First-principles data

Crystal & Space group & System & expt. & Functional & Remark & Result \\
\hline
Sb2GaP2As & I-4m2 & - & - & PBEsol & - & frequency of the lowest Γ-point optical mode (negative values denote imaginary frequencies) -27.44 1/cm \\
Li2RhAl & F-43m & - & - & LDA & - & frequency of the lowest Γ-point optical mode (negative values denote imaginary frequencies) 238.0 1/cm \\
Hf2TiTaN4 & I-4m2 & - & - & PET-MAD-S 1.6 (machine-learned potential) & - & frequency of the lowest Γ-point optical mode (negative values denote imaginary frequencies) -73.87 1/cm \\
half-Heusler TaFeSb & - & - & thermal conductivity = 8.8 W/(m K) (polycrystal, 295 K, laser flash) & PET-OMat-S+D3(BJ) (machine-learned potential) & - & frequency of the lowest Γ-point optical mode (negative values denote imaginary frequencies) 184.1 1/cm; average κ_L at 300 K 27.31 W m⁻¹ K⁻¹; directionally averaged lattice thermal conductivity at 300 K without isotope scattering 27.52 W m⁻¹ K⁻¹ \\
Sb2Se2Te & R-3m, No. 166 & +1% (0001) biaxial strain & - & PBE+D3(BJ) & - & frequency of the lowest Γ-point optical mode (negative values denote imaginary frequencies) 57.63 1/cm \\
Mg2AlTaO6 & P4/mmm, No. 123 & - & - & PBE & - & frequency of the lowest Γ-point optical mode (negative values denote imaginary frequencies) -191.4 1/cm; mean clamped-ion dielectric constant 4.477; isotropically averaged refractive index n(λ → ∞) 2.116; Δn (n_e − n_o) -0.084 \\
CoW2 & Fm-3m, No. 225 & - & - & PBE & - & frequency of the lowest Γ-point optical mode (negative values denote imaginary frequencies) 110.0 1/cm \\
hexagonal WC & P-6m2 & - & resistivity = 19.2 μΩ cm (printed as conductivity), resistivity = 19.157 μΩ cm (298 K) & r2SCAN & - & frequency of the lowest Γ-point optical mode (negative values denote imaginary frequencies) 568.9 1/cm; basal-plane resistivity due to electron-phonon scattering at 300 K 12.92 micro-ohm cm; phonon-limited electrical resistivity ρ_c at 300 K 12.65 micro-ohm cm; λ_ep 0.159; electron mean free path at 300 K 25.12 nm \\
titanium orthosilicate & I-4m2, No. 119 & [110] axis strained uniaxially by +1.2% & - & PBEsol & - & frequency of the lowest Γ-point optical mode (negative values denote imaginary frequencies) 240.6 1/cm; average κ_L at 300 K 21.91 W m⁻¹ K⁻¹; basal-plane (⊥ c) lattice thermal conductivity at T = 300 K 21.88 W m⁻¹ K⁻¹; c-axis component of the lattice thermal conductivity tensor at 300 K 21.95 W m⁻¹ K⁻¹; directionally averaged lattice thermal conductivity at 300 K without isotope scattering 22.04 W m⁻¹ K⁻¹ \\
B2 MgAg & Pm-3m & +1.5% biaxial strain in the (001) plane & unstrained MgAg (Pm-3m): resistivity = 4.873 μΩ cm & r2SCAN & doubtful: the k-mesh, or the interpolation on it, may be too coarse & frequency of the lowest Γ-point optical mode (negative values denote imaginary frequencies) 198.8 1/cm; basal-plane resistivity due to electron-phonon scattering at 300 K 3.896 micro-ohm cm; phonon-limited electrical resistivity ρ_c at 300 K 3.898 micro-ohm cm; λ_ep 0.243; electron mean free path at 300 K 25.06 nm \\
LiScN2I2 & P21/c, No. 14 & - & - & PET-MAD-S 1.6 (machine-learned potential) & - & frequency of the lowest Γ-point optical mode (negative values denote imaginary frequencies) -114.3 1/cm \\
MgPbSnSe3 & P3m1 & - & - & PET-OMAD-S (machine-learned potential) & - & frequency of the lowest Γ-point optical mode (negative values denote imaginary frequencies) 53.10 1/cm \\